Simulation summary

At the r2SCAN+D3(BJ)-ATM level, the (001) surface of Ti6CN2 [P42/mnm] (13.7 Å film) shows a calculated Eg of 0.00 eV. At the HSE level, ScHfWO6 [#102] shows a calculated Eg of 1.91 eV. According to r²SCAN, Mg2CdZnTe4 [P-4m2] (+2% biaxial strain in the (110) plane) has a calculated Eg of 1.90 eV. At the HSE level, ordered AgCd0.5Zn0.5F4 [#2] shows a calculated Eg of 2.76 eV. At the r2SCAN+rVV10 level, Rb2PbCl4 [Pbam] shows a calculated Eg of 3.59 eV. According to WC, barium titanium selenide [#156] (under +4.5% shear between [0001] and [11-20]) has a calculated Eg of 0.48 eV. In experiments on unstrained BaTiSe3 (P31c), the band gap is 0.2 eV (lowest absorption edge in polarised infrared transmission). According to HSE, cuprous hexafluoroantimonate [#225] has a calculated Eg of 0.48 eV. According to r²SCAN, Co2RhTe6 [#12] has a calculated Eg of 0.00 eV. According to r²SCAN, La2PuTaN5 [Cmc21] has a calculated Eg of 0.30 eV. At the HSE level, rubidium hexachlorotechnetate [#225] shows a calculated Eg of 3.13 eV. According to PBE0, TiRuAl2 [F-43m] (-1.2% biaxial strain in the (001) plane) has a calculated Eg of 1.55 eV. According to HSE, ordered K0.5Na0.5TaSi2O7 [#7] has a calculated Eg of 5.65 eV. At the rSCAN level, GaAlBSb3 [#44] shows a calculated Eg of 0.20 eV. According to HSE, NdPaC2 [I41/amd] (remark: 4f levels left out) has a calculated Eg of 0.00 eV. At the HSE level, TiSiO4 [Cmmm] (on the lattice of GeSiO4) shows a calculated Eg of 2.76 eV. At the r²SCAN level, ordered Sb2.5P3As0.5Ga [#160] (lattice fixed to that of In5Ga2P6As) shows a calculated Eg of 0.00 eV. According to HSE06 with spin-orbit coupling, PtSe [#131] has a calculated Eg of 1.07 eV. At the HISS level, Pd2CuGa [#123] (+0.8% isotropic strain within the (001) plane) shows a calculated Eg of 0.00 eV. According to HSE, ScAlGe [I4/mmm] has a calculated Eg of 0.00 eV. At the r²SCAN level, cubic scandium sesquioxide [#206] shows a calculated Eg of 4.44 eV. In the lab, it shows a band gap of 6.3 eV (bixbyite). At the r2SCAN+U level, Ba4YU3O12 [#12] shows a calculated Eg of 1.19 eV. At the GLLB-SC level, zinc monoxide [#156] (-1.2% isotropic strain within the (0001) plane) shows a calculated Eg of 2.21 eV. Experimentally, unstrained ZnO (P63mc) has a band gap of 3.4 eV (0 K). According to GGA-PBEsol, NaCaLuH6 [P-6] (-0.5% biaxial strain in the (0001) plane) has a calculated Eg of 2.96 eV. According to HSE12s, CdSnS [#156] (-1.2% isotropic strain within the (0001) plane) has a calculated Eg of 0.00 eV. At the vdW-DF level, LiCa2AgCl6 [#146] (P = 1.5 GPa) shows a calculated Eg of 3.98 eV. At the HSE level, indium(II) oxide [#58] shows a calculated Eg of 2.09 eV. At the HSE level, PbNiPdO4 [#74] shows a calculated Eg of 0.90 eV. At the r2SCANh level, PdGe15O32 [C2] shows a calculated Eg of 3.34 eV. At the GGA-PBEsol level, HgP2 [#33] (-1.5% axial strain in the [001] direction) shows a calculated Eg of 1.18 eV. At the r2SCAN+rVV10 level, low-temperature orthorhombic ammonia borane (amminetrihydridoboron) shows a calculated Eg of 6.44 eV. At the HSE level, C22H32N2O11 [#1] shows a calculated Eg of 5.52 eV. According to HSE, double perovskite Ba2NiMoO6 [Fm-3m] has a calculated Eg of 3.61 eV.